Computed values

| Formula | Space group | Case | Method | Result | measured |
|---|---|---|---|---|---|
| BiHf3 | Cmcm | - | DFT (r2SCAN) | average interband dielectric loss factor ε″ over the 800–2500 nm band 33 | - |
| LiNaS2Zn | P3m1 | - | DFT (r2SCAN) | formation energy relative to the convex hull 0.0 meV/atom; cohesive energy (E_coh) 3.26 eV per atom; D_calc 2.91 g/cc | LiNaS2Zn (P-3m1): density = 2.885 g/cm³ (calculated from X-ray cell) |
| BN | F-43m | carbon-carbon pair (CN–CB) | PBE0 | E(0/+) - E_VBM 0.45 eV | - |
| Rh6VW | P4/mmm | - | DFT (r2SCAN) | V-site V_zz -0.05 ×10²¹ V/m²; asymmetry parameter of the electric field gradient at V 0.00; magnitude of the V quadrupole coupling constant 0.063 MHz; highest NQR transition frequency for V 0.013 MHz | - |
| NNb3Zn3(110) slab | Fd-3m | - | DFT (r2SCAN) | surface energy per unit area 2.3 J m-2 | - |
| O5Sc2V | Cmc21 | - | r²SCAN+rVV10 | energy above the convex hull of competing phases 54 meV/atom; cohesive energy (E_coh) 6.86 eV per atom | - |
| C2H5N7O4 | P21/c | at 1 gigapascals | rVV10 | volume 9 A^3/atom | C2H5N7O4 (P21/c) at ambient pressure: volume = 9.37 Å³/atom (153 K, diffraction) |
| Al6Co(001) slab | Cmcm | terminated by half a plane of Al over Al | DFT (r2SCAN) | vacuum work function 4.5 eV | - |
| CeCsS2 | R-3m | - | r²SCAN+rVV10 | formation energy relative to the convex hull 0.0 meV/atom; cohesive energy (E_coh) 4.95 eV per atom; D_calc 4.44 g/cc | - |
| NbO4V | P2/c | - | r²SCAN+U | Pugh's ratio B/G 2.65; P-wave velocity V_P 7.77 km s⁻¹; shear sound velocity 3.90 km s⁻¹; average sound velocity 4.37 km s⁻¹; Debye temp. 586 K; κ_min 1.8 W/(m K) | - |
| LiMoO4Rb | Cc | - | hybrid DFT (HSE06) | calculated lowest direct bandgap 6.16 eV; calculated band gap with SOC 6.13 eV | - |
| GeLa6S5 | C2/m | - | r²SCAN+rVV10 | 5d-projected local density of states at the Fermi level per eV per lanthanum atom 0.60; 4f-projected local density of states at the Fermi level per eV per lanthanum atom 0.13; 4s-projected local density of states at the Fermi level per eV per germanium atom 0.001; 4p-projected local density of states at the Fermi level per eV per germanium atom 0.17; 3p-projected local density of states at the Fermi level per eV per sulfur atom 0.052 | - |
| antifluorite Mg2Sn | - | - | HSE06 + SOC | intrinsic electrical conductivity divided by the relaxation time at 300 K 1.1 ×10¹⁸ per Ω m s; intrinsic electrical conductivity divided by the relaxation time at 600 K 3.9 ×10¹⁸ per Ω m s; intrinsic electrical conductivity divided by the relaxation time at 900 K 8.5 ×10¹⁸ per Ω m s | - |
| O2S2SnSr2 | C2/m | at 300 kelvin | DFT (r2SCAN) | frequency below which phonons contribute 50% of κ_L 51 cm-1; frequency below which phonons contribute 90% of κ_L 177 cm-1 | - |
| AlSiTm | Cmcm | - | DFT (r2SCAN) | 400–700 nm absorption cross section per volume of a sphere in water in the small-particle limit 11 μm²/μm³; 700–1350 nm absorption cross section per volume of a sphere in water in the small-particle limit 4.3 μm²/μm³ | - |
| (C4H6O2N2)(C2H2O4)·2H2O | P-1 | - | hybrid DFT (HSE06) | calculated bandgap energy 5.4 eV | - |